* half-Heusler BiNiY: r2SCAN meta-GGA average volume per atom 22.4 Å³ per atom
* PdGdSb (P63mc, no. 186): GGA-PBE maximum magnetic moment on an individual atom 6.94 Bohr magnetons, magnetization 1.17 T, spin polarization ratio at the Fermi energy (absolute value) 39 %, energy gain of the FM state over the most stable alternative spin configuration 3 meV per magnetic atom
* Ca2TiTcO6 (P21/c): r2SCAN meta-GGA maximum magnetic moment on an individual atom 1.59 Bohr magnetons, magnetization 0.00 T, energy gain of the FM state over the most stable alternative spin configuration -61 meV per magnetic atom
* LiBO2 (P21/c): r2SCAN meta-GGA heat of formation -2.55 eV/atom; vs experiment: formation enthalpy = -1032.2 kJ/mol (298.15 K)
* HfCu3LiTe4 (P-43m, no. 215): r2SCAN+rVV10 total magnetic moment per atom 0.00 Bohr magnetons per atom
* SrBa2TeO6 (Fm-3m, no. 225): HSE06 hybrid DFT total magnetic moment per atom 0.00 Bohr magnetons per atom
* HgCsAs (Cmcm, no. 63): r2SCAN meta-GGA heat of formation -0.45 eV/atom
* EuPF6Cl (R3m, no. 160): r2SCAN+rVV10 heat of formation -3.07 eV/atom
* tetragonal strontium dicarbide (I4/mmm, no. 139): GGA-PBEsol average electron effective mass 0.46 mₑ
* Al3P2N (P3m1, no. 156): GGA-PBEsol crystal density 2.579 g/cc, average nearest-neighbor distance 2.131 Å, unit-cell parameter a 3.604 Å, lattice parameter c 8.978 Å, avg. NN distance at the N site (4 neighbors) 2.078 Å
* Yb2SrF6 (P-6, no. 174): r2SCAN+rVV10 crystal density 7.73 g/cc, E_hull (compound itself excluded from the hull) 15 meV atom⁻¹, cohesive energy (E_coh) 5.43 eV/atom
* ε-Ti2N (P42/mnm), +3.6% biaxial strain in the (001) plane: GGA-PBEsol ρph(300 K) in the ab plane 47.80 μΩ cm, c-axis resistivity due to electron-phonon scattering at 300 K 16.36 μΩ cm, electron-phonon mass enhancement parameter λ 0.372, electron mean free path at 300 K 4.921 nm
* α-magnesium antimonide, at p = 1 GPa: GGA-PBEsol (remark: doubtful) CTE perpendicular to c at 300 K 14.78 10⁻⁶/K, αc at 300 K 17.11 10⁻⁶/K; vs experiment: Mg3Sb2 (trigonal, CaAl2Si2-type, P-3m1) at ambient pressure: linear thermal expansion coefficient = 18.8 10⁻⁶/K (in the basal plane, 299 to 770 K, multi-temperature synchrotron powder XRD), linear thermal expansion coefficient = 24.2 10⁻⁶/K (along c, 299 to 770 K, multi-temperature synchrotron powder XRD)
* Lu3C4 (P4/mmm, no. 123): r2SCAN meta-GGA total magnetic moment per atom 0.00 Bohr magnetons per atom
* Bi2SSeTe (R3m), sheet, 1 layer: RPBE+D3 (remark: doubtful) surface EA 4.90 eV
* lithium fluoride: PBEsol0 computed Eg^dir 12.11 eV; vs experiment: band gap = 13.7 eV (single crystal, direct)